r2SCAN run on Al₃NiRu₂U₃ in P6̄2m, #189 finished: shear elastic modulus = 54.8 GPa, elastic modulus = 144 GPa, Poisson's ratio (μ) = 0.32, density = 10.7 g cm⁻³, bulk modulus = 132 GPa, universal elastic anisotropy index = 0.09
r²SCAN+U run on O₁₃V₆ in Fmmm, #69 finished: shear elastic modulus = 67.1 GPa, elastic modulus = 179 GPa, Poisson's ratio (μ) = 0.33, density = 3.95 g cm⁻³, bulk modulus = 173 GPa, universal elastic anisotropy index = 0.44; vs expt.: O13V6 (monoclinic, C2/m): density 3.9 g/cm³
r2SCAN run on spinel CuFeRh₄S₈ in F4̄3m, #216 finished: shear elastic modulus = 48.9 GPa, elastic modulus = 128 GPa, Poisson's ratio (μ) = 0.31, density = 5.47 g cm⁻³, bulk modulus = 115 GPa, universal elastic anisotropy index = 0.00
r2SCAN run on BiCsMgSeZn in C222₁, #20 finished: shear elastic modulus = 9 GPa, elastic modulus = 24 GPa
r²SCAN+U run on Fe₃H₆NaO₁₄S₂ in C2, #5 finished: shear elastic modulus = 40.5 GPa, elastic modulus = 99.0 GPa, Poisson's ratio (μ) = 0.22, density = 3.14 g cm⁻³, bulk modulus = 55.6 GPa, universal elastic anisotropy index = 0.52; vs expt.: Fe3H6NaO14S2 (natrojarosite, R-3m): density 3.18 g/cm³
r2SCAN run on CaLa5Ir4 in C2/m finished: shear elastic modulus = 19.7 GPa, elastic modulus = 54.3 GPa, Poisson's ratio (μ) = 0.37, density = 9.34 g cm⁻³, bulk modulus = 70.2 GPa, universal elastic anisotropy index = 3.2
r²SCAN+rVV10 run on BiP₂Sr₅ in I4/mcm, #140 finished: shear elastic modulus = 27.4 GPa, elastic modulus = 65.8 GPa, Poisson's ratio (μ) = 0.20, density = 4.53 g cm⁻³, bulk modulus = 36.4 GPa, universal elastic anisotropy index = 0.08
r2SCAN run on Sr5CaO6 in C2/m finished: shear elastic modulus = 62.1 GPa, elastic modulus = 153 GPa, Poisson's ratio (μ) = 0.23, density = 4.78 g cm⁻³, bulk modulus = 96.3 GPa, universal elastic anisotropy index = 0.03
r2SCAN run on B-O₅Ta₂ finished: shear elastic modulus = 78 GPa, elastic modulus = 197 GPa; vs expt.: O5Ta2 (phase not stated): shear modulus 58 GPa (effective C44 of textured sputtered film, surface acoustic waves), Young's modulus 117 GPa (solid (dense) thin film)
r2SCAN run on Rh₅Zr₃ in Cmcm, #63 finished: shear elastic modulus = 43 GPa, elastic modulus = 120 GPa
r2SCAN run on AuF₄Rb in I4/mcm, #140 finished: shear elastic modulus = 7.8 GPa, elastic modulus = 21.0 GPa, Poisson's ratio (μ) = 0.35, density = 5.23 g cm⁻³, bulk modulus = 21.4 GPa, universal elastic anisotropy index = 0.79; vs expt.: density 5.25 g/cm³ (KBrF4 type, powder, X-ray density)
r2SCAN run on SrSiF6 in R-3m finished: shear elastic modulus = 31.8 GPa, elastic modulus = 83.1 GPa, Poisson's ratio (μ) = 0.31, density = 4.10 g cm⁻³, bulk modulus = 71.0 GPa, universal elastic anisotropy index = 0.59
r²SCAN+rVV10 run on BeCd₃Te₄ in I4̄2m, #121 finished: shear elastic modulus = 18.0 GPa, elastic modulus = 47.9 GPa, Poisson's ratio (μ) = 0.33, density = 5.73 g cm⁻³, bulk modulus = 46.6 GPa, universal elastic anisotropy index = 0.72
r²SCAN+rVV10 run on Sc2InTe4 in Cmcm finished: shear elastic modulus = 22.3 GPa, elastic modulus = 57.9 GPa, Poisson's ratio (μ) = 0.30, density = 5.79 g cm⁻³, bulk modulus = 48.2 GPa, universal elastic anisotropy index = 1.2
r²SCAN+rVV10 run on spinel Ga₂O₄Zn in Fd3̄m, #227 finished: shear elastic modulus = 87 GPa, elastic modulus = 229 GPa; vs expt.: Young's modulus 227 GPa (polycrystal)
r²SCAN+U run on BaFe₄InO₇ in P2₁, #4 finished: shear elastic modulus = 38.4 GPa, elastic modulus = 104 GPa, Poisson's ratio (μ) = 0.36, density = 5.59 g cm⁻³, bulk modulus = 121 GPa, universal elastic anisotropy index = 0.43
r2SCAN run on Mg2NbN3 in P21/c finished: shear elastic modulus = 133 GPa, elastic modulus = 315 GPa
r2SCAN run on Al₅Ti₆V in P2/m, #10 finished: shear elastic modulus = 67.1 GPa, elastic modulus = 168 GPa, Poisson's ratio (μ) = 0.25, density = 4.05 g cm⁻³, bulk modulus = 114 GPa, universal elastic anisotropy index = 1.8
r2SCAN run on PdPtSi2 in P21/m finished: shear elastic modulus = 75.9 GPa, elastic modulus = 199 GPa, Poisson's ratio (μ) = 0.31, density = 9.94 g cm⁻³, bulk modulus = 174 GPa, universal elastic anisotropy index = 0.36
r²SCAN+rVV10 run on Ag₁₅Nb₂S₂₀V₃ in P4̄2m, #111 finished: shear elastic modulus = 9.9 GPa, elastic modulus = 26.6 GPa, Poisson's ratio (μ) = 0.34, density = 4.10 g cm⁻³, bulk modulus = 26.9 GPa, universal elastic anisotropy index = 2.5
r²SCAN+rVV10 run on As₂La₆PSb₃ in C2/m, #12 finished: shear elastic modulus = 38.5 GPa, elastic modulus = 96.3 GPa, Poisson's ratio (μ) = 0.25, density = 6.02 g cm⁻³, bulk modulus = 64.6 GPa, universal elastic anisotropy index = 1.1
r2SCAN run on Ga₄Pt₂RhSr in R3̄m, #166 finished: shear elastic modulus = 33.3 GPa, elastic modulus = 88.9 GPa, Poisson's ratio (μ) = 0.34, density = 9.73 g cm⁻³, bulk modulus = 84.2 GPa, universal elastic anisotropy index = 4.5
r²SCAN+rVV10 run on C₁₄H₁₄ClN in P1̄, #2 finished: shear elastic modulus = 5.4 GPa, elastic modulus = 14.2 GPa, Poisson's ratio (μ) = 0.30, density = 1.43 g cm⁻³, bulk modulus = 11.6 GPa, universal elastic anisotropy index = 3.1
r2SCAN run on N₄O₃Si₃Y₂ in P2₁, #4 finished: shear elastic modulus = 98 GPa, elastic modulus = 246 GPa
r2SCAN run on P₄SbY₆ in Cmcm, #63 finished: shear elastic modulus = 47.6 GPa, elastic modulus = 119 GPa, Poisson's ratio (μ) = 0.25, density = 4.72 g cm⁻³, bulk modulus = 78.3 GPa, universal elastic anisotropy index = 0.24
r2SCAN run on Sr3OS2 in P-3m1 finished: shear elastic modulus = 34.6 GPa, elastic modulus = 87.2 GPa, Poisson's ratio (μ) = 0.26, density = 4.00 g cm⁻³, bulk modulus = 60.5 GPa, universal elastic anisotropy index = 0.32
r2SCAN run on Er₃RhZn₂ in P3̄m1, #164 finished: shear elastic modulus = 39 GPa, elastic modulus = 101 GPa
PBEsol run on Pd₅Pt₂ in C2/m, #12 finished: shear elastic modulus = 60 GPa, elastic modulus = 164 GPa
r²SCAN+rVV10 run on IrTa₂Te₆ in C2/m, #12 finished: shear elastic modulus = 22.8 GPa, elastic modulus = 58.6 GPa, Poisson's ratio (μ) = 0.29, density = 9.14 g cm⁻³, bulk modulus = 40.6 GPa, universal elastic anisotropy index = 3.2
r2SCAN run on CuGa₄PdY₂ in Amm2, #38 finished: shear elastic modulus = 60.7 GPa, elastic modulus = 152 GPa, Poisson's ratio (μ) = 0.25, density = 7.26 g cm⁻³, bulk modulus = 101 GPa, universal elastic anisotropy index = 0.34
r²SCAN+rVV10 run on C10H16N2S4 in P-1 finished: shear elastic modulus = 4.4 GPa, elastic modulus = 11.6 GPa, Poisson's ratio (μ) = 0.33, density = 1.52 g cm⁻³, bulk modulus = 10.9 GPa, universal elastic anisotropy index = 4.3
r2SCAN run on Ba5Sn2O9 in I4/mmm finished: shear elastic modulus = 53 GPa, elastic modulus = 137 GPa